Computed values

Fm3̄m TbN(100)/F4̄3m BP(110) interface by r2SCAN+rVV10 with HSE06 band edges (remark: 4f levels left out) -> valence offset (film less substrate) 0.91 eV, conduction offset (film less substrate) -0.31 eV
monoclinic C₆H₆N₂O₂ (P2₁/c, #14) by r2SCAN+rVV10 shifted to the HSE06 gap -> computed onset above band gap 0.13 eV, onset of direct absorption at 10 per μm 2.83 eV, direct absorption at 589 nm 0.00 per μm, efficiency of an ideal solar cell 0.5 μm thick by direct absorption 17.3 %
orthorhombic BaB₂Se₆ (Cmce, #64) by r2SCAN+rVV10 -> volume 24.9 Å³ per atom [lab value: volume 24.85 Å³/atom (diffraction)]
monoclinic CaHPO₄·2H₂O (Cc, #9) by HSE06 -> computed layer band gap 6.42 eV
Pd(001) on TiO2-ended BaTiO3(001) (cubic perovskite structure) by r2SCAN+rVV10 with HSE06 band edges -> electron barrier 0.51 eV
antifluorite Mg₂Si (311), 22.9 Å thick by rSCAN (remark: doubtful: it includes the strain energy of another functional's geometry) -> surface energy 1.28 J/m²
tetragonal Pd₅SnSi (001) (P4/mmm, #123) by r2SCAN (remark: on the Pd side of (001), with the saddle 0.48 eV below the gas) -> barrier to splitting gaseous H2S in r2SCAN 0.00 eV
tetragonal V₂NiAl (P4/mmm, #123) by r2SCAN -> absorption of a small sphere in water (400 to 700 nm) 12 μm²/μm³, absorption of a small sphere in water (700 to 1350 nm) 5.6 μm²/μm³